First-principles data

With r2SCAN+rVV10 with HSE06 band edges, we obtain for the tetragonal Ga2Te5 (100)/orthorhombic TaVO5 (100) heterointerface a barrier height for holes going from Ga2Te5 to TaVO5 of 3.04 eV and a barrier height for electrons going from TaVO5 to Ga2Te5 of 1.04 eV.
Calculations on Mn2ScB4 [Immm] with r2SCAN meta-GGA yield a formation energy from the elements of -0.59 eV atom⁻¹.
With r2SCAN meta-GGA, we obtain for Rh8LaCa3 [R3m] (remark: metallic, and in good metals electrons carry most of the heat) a K/G of 2.76, a longitudinal sound velocity vL of 4.96 km s⁻¹, a transverse acoustic velocity of 2.45 km s⁻¹, an average speed of sound of 2.75 km s⁻¹, a Debye temperature of 313 K and a κph,min of 0.80 W m⁻¹ K⁻¹.
With HSE06 hybrid DFT, we obtain for B2NP [Pmn21] ([010] axis strained uniaxially by -1.5%) a calculated smallest direct gap of 1.736 eV.
With DFT (PBEsol), we obtain for Y2SnGe [Amm2] (3 + 3 superlattice) an atomic volume of 24.3 Å³ per atom.
Calculations on Ni3GeSe2S2 [C2] with HSE06 hybrid DFT yield a calculated band-gap energy of 0.86 eV.
With r2SCAN meta-GGA, we obtain for MoSr2Na2O6 [C2/m] a distance to the convex hull of 99 meV per atom, a cohesive energy Ec of 5.00 eV atom⁻¹ and a calculated density of 3.91 g cm⁻³.
With r2SCAN+U+rVV10, we obtain for Fe2HgBr8 [C2/m] a main component Vzz of the EFG tensor at Fe of -4.04 ×10²¹ V/m² and a (Vxx − Vyy)/Vzz at the Fe site of 0.60.
Calculations on K3RbBr4F4 [Amm2] with HSE06 hybrid DFT yield an atomic volume of 25.5 Å³ per atom.
With r2SCAN+rVV10, we obtain for VPd3Se4 [P-43m] a magnetic moment per atom of 0.14 Bohr magnetons per atom.
Calculations on Fe2Tl3Cl9 [P-3m1] with r2SCAN+U+rVV10 shifted to the HSE06 gap yield a refractive index at 589 nm (E ⊥ c) of 2.31 and a c-axis refractive index at 589 nm of 2.28.
With r2SCAN meta-GGA, we obtain for IrRh3 [I4/mmm] a reflectance at a wavelength of 450 nm of 78 %, a reflectance at a wavelength of 550 nm of 82 %, a reflectance at a wavelength of 633 nm of 81 % and a reflectance at a wavelength of 650 nm of 81 %.
With r2SCAN meta-GGA, we obtain for WMg3N4 [Pmn21] a c-axis hole mass mh,c of 1.7 m_0, an effective hole mass parallel to a of 2.4 m_0 and a hole effective mass along [010] of 2.9 m_0.
With BLYP, we obtain for Cu3Ba2O4Cl2 [I4/mmm] a unit cell dimension a of 5.605 angstrom and a c of 14.899 angstrom. In the lab, Cu3Ba2O4Cl2 (I4/mmm) shows a = 5.519, c = 13.834 Å (single crystal, single-crystal X-ray diffraction).
With r2SCAN+rVV10, we obtain for Sc4Zr5S9 [P-6m2] a formation energy from the elements of -1.97 eV atom⁻¹.
Calculations on YPdGa [Pnma] with r2SCAN meta-GGA yield a B0 of 103 GPa.
Calculations on Li2CdSiO4 [Pnma] (at 600 K) with r2SCAN meta-GGA yield a phonon frequency below which 50% of the heat is carried for a grain size of 100 nm of 67 cm^-1 and a phonon frequency below which 90% of the heat is carried for a grain size of 100 nm of 225 cm^-1.
With HSE06 hybrid DFT, we obtain for PdCuRb4S4 [C2/m] a calculated band-gap energy of 1.03 eV.
Calculations on YNb3P6O24 [R3] with r2SCAN meta-GGA yield a me* (DOS) of 10 m_0, a 300 K effective density of conduction-band states NC of 8.5e+20 cm^-3, an E_CB2 − E_CB1 of 0.00 eV, a hole mass of 13 m_0, a valence-band density-of-states effective mass of 17 m_0 and a valence-band effective DOS at 300 K of 1.8e+21 cm^-3.
Calculations on VAlGaInAs4 [Pm] with r2SCAN+D3(BJ) yield a magnetic moment per atom of 0.25 Bohr magnetons per atom.
With r2SCAN meta-GGA, we obtain for LuLiNaSbS4 [P2/m] an atomic volume of 21.1 Å³ per atom.
With r2SCAN meta-GGA, we obtain for a neutral Ga vacancy in La3Zn2Ga [Cmmm] (24-atom cell, from the pure elements) a formation energy E_f of 1.47 eV.
Calculations on AlCr2TiN4 [P3m1] with r2SCAN meta-GGA yield an atomic volume of 9.7 Å³ per atom.
Calculations on ordered Cd0.8Zn0.2Se [I-4] with DFT-LDA yield a directionally averaged hole effective mass (harmonic mean) of 0.133 m_0.